Computed values

Q: What does DFT (r2SCAN) give for the (001) surface plane of Sc₇GeS₅ in Cmcm, #63 (terminated by half a layer of S over Sc)?
A: The work function is 3.87 eV.

Task: estimate the hybrid DFT (HSE06) result for Ga4GeC4 in P63mc.
Answer: calculated least direct gap 2.32 eV and calculated band gap with spin-orbit coupling 1.49 eV

Task: estimate the r2SCAN+rVV10 result for Cu2U3O8(CO3)2(OH)2·4H2O in P-1.
Answer: electron mass within layers 19 m_e, electron density of states mass 15 m_e, effective density of conduction states at 300 K 1.4e+21 per cm³, distance to the next conduction band of its spin 0.00 eV, distance to the conduction bottom of the other spin 0.05 eV and hole mass 10 m_e

Task: estimate the DFT-PBEsol result for CuNaSe in Cmme, #67 (+2% equibiaxial strain in (001), other strain components zero).
Answer: onset of strong absorption (10 per μm) 2.817 eV, reflectance at 589 nm 21.35 %, refractive index at 589 nm 2.718, extinction coefficient at 589 nm 0.020, refractive index at 193 nm 1.460 and extinction coefficient at 193 nm 1.367

Task: estimate the DFT (r2SCAN) result for CaCN₂ in Pnma, #62.
Answer: field gradient Vzz (Ca) -1.11 ×10²¹ V/m², field gradient's asymmetry (Ca) 0.98, quadrupole coupling size (Ca) 1.09 MHz, highest NQR line (Ca) 0.210 MHz, field gradient Vzz (C) -4.23 ×10²¹ V/m² and field gradient's asymmetry (C) 0.01

Q: What does r2SCAN+U give for PaPuV2O8 in P1?
A: The magnetisation is 0.58 T.

Q: What does DFT (r2SCAN) give for IrLaAsO in P4/nmm, #129?
A: The quadrupole coupling size (As) is 55.3 MHz, the highest NQR line (As) is 27.6 MHz, the field gradient Vzz (O) is 1.07 ×10²¹ V/m², the field gradient's asymmetry (O) is 0.00, the quadrupole coupling size (O) is 0.665 MHz and the highest NQR line (O) is 0.200 MHz.

Task: estimate the HSE06 with spin–orbit coupling result for hole carriers in 1T-HfSe₂.
Answer: Seebeck coefficient at 600 K (doping 1e+18 per cm³) 561 μV/K, Seebeck coefficient at 600 K (doping 1e+19 per cm³) 366 μV/K, Seebeck coefficient at 600 K (doping 1e+20 per cm³) 187 μV/K and Seebeck coefficient at 600 K (doping 1e+21 per cm³) 57 μV/K

Q: What does HSE06+D3 give for MoTe₂ in P6₃/mmc, #194?
A: The calculated least direct gap is 1.34 eV, the calculated band gap with spin-orbit coupling is 0.86 eV, the density is 8.47 g/cm³ and the energy above competing phases is -120 meV/atom.
Experimentally, it has a smallest direct gap of 1.06 eV (roughly, as the A exciton's energy, at an unstated temperature, by spectroscopic ellipsometry, on exfoliated multilayer flakes), a band gap of 1.0 eV (2H, indirect, bulk) and a density of 7.8 g/cm³ (2H (α)).

Task: estimate the DFT (r2SCAN) result for Cu₂Ca₂Si₃ in Cmcm, #63.
Answer: states at the Fermi level per eV per atom of its element (Ca 3d) 0.27, states at the Fermi level per eV per atom of its element (Cu 3d) 0.13 and states at the Fermi level per eV per atom of its element (Si 3p) 0.33

Q: What does hybrid DFT (HSE06) give for PbFrI₂Br in P4/mmm, #123?
A: The calculated least direct gap is 1.82 eV, the calculated band gap with spin-orbit coupling is 0.55 eV and the calculated least direct gap with spin-orbit coupling is 0.55 eV.

Q: What does DFT (r2SCAN) give for the (110) surface of Ta4W4Mo3 in C2/m (8.9 Å film)?
A: The mean distance to the nearest neighbour is 2.663 Å, the distance between the film's outermost nuclei is 8.010 Å and the shortest distance between two atoms is 2.573 Å.